We ran r²SCAN on hexagonal ThMg2 [P6_3/mmc, hexagonal] and found that its net spin moment is 0.00 μ_B/atom.
When Mg2IrH3 [P4/mmm] is calculated with r²SCAN, the ρ is 6.03 g/cm^3, the energy relative to competing phases is 23 meV atom⁻¹, the E_coh per atom is 3.34 eV atom⁻¹ and the density of states at the Fermi level is 0.08 per eV per atom.
When L12 AuCu3 [Pm-3m, cubic] is calculated with PBEsol, the DOS near EF (about ±0.2 eV) is 0.281 states/eV per atom, the shear modulus (VRH average) is 57.15 GPa, the Hill-averaged Young's modulus is 154.6 GPa, the elastic tensor component C11 is 219.7 GPa, the elastic tensor component C12 is 152.8 GPa and the elastic tensor component C44 is 81.83 GPa. As measured, it has a C11 of 187 GPa (L1_2, single crystal, 298 K), a C12 of 138.3 GPa (single crystal) and a C44 of 68 GPa (L1_2, single crystal, 298 K). As measured, AuCu3 (fcc, Fm-3m) has a Young's modulus of 114.74 GPa (polycrystal).
When rhombohedral MgTi2O4 [R3m, rhombohedral] (double counting: following, kelvin: 600) is calculated with PBEsol+DMFT at 600 K, paramagnetic, the Eg (DMFT, paramagnetic) is 0.0 eV, the DMFT mass enhancement is 1.9, the DMFT-calculated electronic heat capacity coefficient per f.u. is 22.5 mJ/(mol K²), the largest PM-state long-lived site magnetic moment along one axis calculated with DMFT is 0.5 Bohr magnetons and the maximum instantaneous local moment along a single axis (DMFT) is 1.36 Bohr magnetons.
We ran r2SCAN+U on tetragonal BeNiMnO4 [P4_122, tetragonal] and found that its incompressibility is 207 GPa.
When cubic InP [F-43m, cubic] ([001] axis strained uniaxially by +1.5%) is calculated with HSE06, the computed band gap is 1.22 eV. In the lab, unstrained InP (F-43m) shows a band gap of 1.35 eV (300 K).
We ran r²SCAN on cubic Cs2KCeCl6 [Fm-3m, cubic] and found that its volume is 37.2 Å3/atom.
We ran HSE06 on trigonal Tl2WO4 [P-3m1, trigonal] and found that its computed Eg (direct) is 4.24 eV and its computed Eg (with SOC) is 3.84 eV.
We ran r2SCAN linear response on orthorhombic Rb2MnTiCl6 [Pmma, orthorhombic] (transition: Néel) and found that its Curie-Weiss temperature from linear response is -237 K.
When monoclinic NaPS2 [C2/c, monoclinic] is calculated with the Bethe-Salpeter equation (on r2SCAN's bands), the lowest singlet exciton binding energy from the Bethe–Salpeter equation is 0.764 eV, the energy offset ΔE of the lowest optically bright exciton from the lowest singlet state is 0.000 meV, the first bright exciton's total oscillator strength is 0.99 per nm³, the lowest bright exciton oscillator strength for optimally polarised light is 3.0 per nm³ and the exciton singlet–triplet splitting is 204.5 meV.
When hexagonal LaIr3Ga2 [P6/mmm, hexagonal] is calculated with r²SCAN, the volume is 17.7 Å3/atom.
When HfSiC2 [R3m] (+2.4% biaxial strain in the (0001) plane) is calculated with r²SCAN (remark: doubtful), the electron effective mass m* is 0.52 m_0.
When lonsdaleite Si ((0001) plane strained biaxially by +3%, remaining dimensions unchanged) is calculated with PBE, the computed smallest valence-to-conduction band gap at the same k-point is 0.528 eV. As measured, unstrained Si (Fd-3m) has a smallest direct gap of 3.48 eV.
When monoclinic HfO2 [P2_1/c, monoclinic] is calculated with SCAN, the computed smallest valence-to-conduction band gap at the same k-point is 4.569 eV. In experiments on it, the smallest direct gap is 5.61 eV (monoclinic, powder, 300 K, diffuse reflectance).
We ran PBEsol on hexagonal ScCuSn [P6_3mc, hexagonal] and found that its average linear CTE at 300 K from full quasi-harmonic PBEsol calculations is 12.4 ppm/K and its fraction of the positive thermal expansion canceled by negative-Grüneisen modes at 300 K (PBEsol) is 0.0 %.
We ran r²SCAN on monoclinic Li3Mn7Cu3P7 [Cm, monoclinic] and found that its ΔHf is -0.53 eV atom⁻¹.
When monoclinic AlAcCl6 [P2_1/m, monoclinic] is calculated with r2SCAN+rVV10, the ρ is 3.03 g/cm^3, the energy relative to competing phases is 92 meV atom⁻¹ and the E_coh per atom is 4.25 eV atom⁻¹.
When full-Heusler HfNi2Sn [Fm-3m, cubic] is calculated with r²SCAN, the ΔHf is -0.50 eV atom⁻¹.
When rhombohedral PtSnF6 [R-3, rhombohedral] is calculated with r²SCAN, the maximum local magnetic moment is 1.37 Bohr magnetons, the magnetisation μ0M is 0.00 T and the energy gain of the FM state over the most stable alternative spin configuration is -8 meV per magnetic atom.
When cubic YLu3Pt4Sb4 [P-43m, cubic] is calculated with PBEsol, the ΔHf is -1.19 eV atom⁻¹.
We ran PBE on t-ZrO2 ([110] axis strained uniaxially by +1%) and found that its E(ε) − E(0) is 1.322 meV atom⁻¹ and its uniaxial tensile stress (negative in compression) is 3.871 GPa.
We ran PBE+D3(BJ) on monoclinic ordered Cd0.5Zn0.5Cl2 [C2/m, monoclinic] (applied [010]–[001] shear of +1.5%) and found that its E(ε) − E(0) is 0.320 meV atom⁻¹ and its shear stress is 0.309 GPa.
We ran r²SCAN on cubic TiNbMoRu [F-43m, cubic] and found that its volume is 15.6 Å3/atom.
When trigonal AuAg2Sb [P3m1, trigonal] is calculated with PBEsol, the volume is 19.2 Å3/atom.
When orthorhombic B2NP [Pmc2_1, orthorhombic] is calculated with WC, the hole effective mass (harmonic mean over directions) is 0.276 m_0.
When tetragonal Tl2HgSnSe4 [I-42m, tetragonal] is calculated with r2SCAN+rVV10, the ρ is 7.76 g/cm^3, the energy relative to competing phases is -14 meV atom⁻¹ and the E_coh per atom is 2.90 eV atom⁻¹. Experimentally, it has a density of 7.7871 g/cm³ (tetragonal, X-ray density).
We ran isotropic Eliashberg theory in r2SCAN on trigonal RbK7ZnSn [P3m1, trigonal] and found that its isotropic Eliashberg Tc (r2SCAN) is 0.0 K.
We ran PBEsol on hexagonal Ni3Cu3Sn2 [P-6m2, hexagonal] and found that its computed band gap is 0.00 eV.
We ran r²SCAN on rhombohedral FeCrO3 [R-3, rhombohedral] and found that its net spin moment is 0.00 μ_B/atom.
When monoclinic Zn(IO3)2 [P2_1, monoclinic] is calculated with r²SCAN, the computed Eg (direct) is 3.77 eV.
When tetragonal Cs2MnSnCl6 [P4/mmm, tetragonal] is calculated with r2SCAN+rVV10, the ρ is 3.60 g/cm^3, the energy relative to competing phases is 37 meV atom⁻¹ and the E_coh per atom is 3.48 eV atom⁻¹.
When CaF2 [Fm-3m] is calculated with GW (G0W0@PBE), the computed band gap is 10.60 eV. As measured, it has a band gap of 11.8 eV (indirect).